r2SCAN gives antifluorite Na2O a volume per atom of 14.0 Å3/atom. When Na2O (Fm-3m) is measured, the volume is 14.25 Å³/atom (diffraction).
r²SCAN+rVV10 gives SnTeO5 (No. 14) a volume per atom of 11.6 Å3/atom.
vdW-DF-cx predicts that TaWMoRh intermetallic (No. 216) has a volume per atom of 15.7 Å3/atom.
rev-vdW-DF2 predicts that LaScO3 (P-6m2) has a volume per atom of 18.6 Å3/atom. Experiment gives LaScO3 (Pnma) a volume of 13.31 Å³/atom (diffraction).
r2SCAN predicts that CaPt5Si3 (calcium platinum silicide) (No. 5) (no spin) has a volume per atom of 18.0 Å3/atom.
PBE gives NiAs-type PtSn (No. 194) (-3.6% biaxial strain in the (0001) plane) a volume per atom of 20.3 Å3/atom. Experimentally, unstrained PtSn (P63/mmc) has a volume of 19.81 Å³/atom (diffraction).
r2SCAN predicts that LiLuOF2 (No. 62) has a volume per atom of 11.8 Å3/atom.
r²SCAN+rVV10 predicts that Fe2ReO6 (iron rhenium oxide) (No. 136) has a volume per atom of 10.4 Å3/atom.
r2SCAN predicts that RbMoAsO6 (No. 46) has a volume per atom of 13.5 Å3/atom.
r²SCAN+U gives Cu2TiF8 (P-1) a volume per atom of 14.7 Å3/atom.
PBEsol gives Co2ZrSi2 (cobalt zirconium silicide) (No. 139) (-1.5% biaxial strain in the (001) plane) a volume per atom of 12.9 Å3/atom.
r2SCAN gives V2WPN (Cmcm) a volume per atom of 11.6 Å3/atom.
r²SCAN+rVV10 gives GeO2 (No. 62) a volume per atom of 10.0 Å3/atom. In experiments on GeO2 (P42/mnm), the volume is 9.26 Å³/atom (diffraction).
PBEsol gives K2MgF2Cl2 (No. 139) a volume per atom of 23.0 Å3/atom.
r2SCAN gives ReTc2C (P-6m2) a volume per atom of 12.1 Å3/atom.
r2SCAN gives AgPdO3 (silver palladium oxide) (No. 65) a volume per atom of 11.8 Å3/atom.